When Tl2HgGeSe4 (I-42m, 16 atoms per cell) is measured, the unit-cell volume is 432.2 Å³.
When C8H6BrIN2O3 (P-1, 42 atoms per cell, 293 K, diffraction) is measured, the unit-cell volume is 549.7 Å³.